First-principles data

At the r2SCAN meta-GGA level, SrIrZnGa [R3m] shows a volume of 22.3 Å³ per atom.
Experimentally, NaMg4(AsO4)3 (I-42d) has a volume of 11.18 Å³/atom (293 K, diffraction). According to r2SCAN meta-GGA, NaMg$_4$(AsO$_4$)$_3$ [I-42d, No. 122] has a volume of 11.1 Å³ per atom.
At the PET-OMAD-S+D3(BJ) (machine-learned potential) level, Zn$_5$SSe$_2$Te$_2$ [R3m, No. 160] shows a volume of 23.1 Å³ per atom.
At the r2SCAN meta-GGA level, NaBa$_2$SrTi$_2$Ta$_2$O$_{12}$ [P-4m2, No. 115] shows a volume of 12.7 Å³ per atom.
According to r2SCAN meta-GGA, Sr2Pt12Ge7 [P-6] has a volume of 17.2 Å³ per atom.
Measurements on C4H8ClF2NO2 (P21/c) find a volume of 9.47 Å³/atom (223 K, diffraction). According to r2SCAN+rVV10, C$_4$H$_8$ClF$_2$NO$_2$ [P2$_1$/c, No. 14] has a volume of 9.0 Å³ per atom.
At the r2SCAN meta-GGA level, K$_8$In$_{11}$ [R-3c, No. 167] shows a volume of 38.8 Å³ per atom.
At the r2SCAN+rVV10 level, Rb$_3$Cr$_2$PuSe$_6$ [C2/m, No. 12] shows a volume of 26.7 Å³ per atom.
At the DFT (PBEsol) level, Ti$_4$BC$_3$ [Cm, No. 8] shows a volume of 9.5 Å³ per atom.
According to r2SCAN meta-GGA, Sr$_3$MgH$_8$ [P6$_3$mc, No. 186] has a volume of 12.8 Å³ per atom.
At the HSE06 hybrid DFT level, Ra5Ga6O14 [Cmc21] shows a volume of 17.1 Å³ per atom.
At the r2SCAN meta-GGA level, AlMo$_4$N$_5$ [Pm, No. 6] shows a volume of 9.7 Å³ per atom.
At the r2SCAN+rVV10 level, Rb$_3$AuHCl [P2$_1$/m, No. 11] shows a volume of 34.1 Å³ per atom.
At the HSE12s level, HgInPTe [R3m, No. 160] (-1.5% (10-10) biaxial strain) shows a volume of 29.4 Å³ per atom.
At the DFT (PBEsol) level, Eu2O2Se [P-3m1] shows a volume of 18.0 Å³ per atom.
According to r2SCAN meta-GGA, Zr$_2$WB$_4$N [R-3m, No. 166] has a volume of 10.1 Å³ per atom.